Simulation summary

When C26H10N4S4 (space group P-1) is calculated with rVV10 (remark: doubtful), the electron effective mass m* is 1.29 m_e.
We ran MS1 on tetragonal Co2Ga3Mn (space group P4/mmm) and found that its net magnetization is 0.5 μ_B/atom.
We ran RPA+ on HSE06's orbitals on migration of the P interstitial in rutile GeO2 (q=+3) (remark: this method missed its lab check) and found that its migration energy barrier for 3D percolation is 3.07 eV.
We ran r²SCAN+rVV10 with HSE06 band edges on the Ga2Te5 (121)/Si (111) interface, coincidence cell 3 and found that its valence band lineup (Ga2Te5 measured from Si) is -0.476 eV and its conduction band lineup (Ga2Te5 measured from Si) is -0.0962 eV.
We ran r2SCAN on the (210) surface of WO3 (space group Fd-3m) and found that its γ_surf is 0.6 J/m².
We ran PBEsol on rock-salt RbF (space group Fm-3m) (+1% uniaxial strain along [001]) (remark: without LO-TO splitting) and found that its highest-frequency Γ mode without LO–TO splitting is 153 1/cm. Experiment gives unstrained RbF (Fm-3m) a highest zone-centre phonon of 156 cm⁻¹ (far-infrared reflection).
We ran r²SCAN+U on the triclinic BaO14P4V2 (01-1) surface (space group P-1) (top layer O (out of VO), then V (out of VO) and O) and found that its local magnetic moment of the topmost V atoms is 1.44 μB.
When rhombohedral BCGa2Hf4 (space group R3m) (1/1 superlattice) is calculated with r2SCAN, the formation energy per atom is -0.6 eV/atom.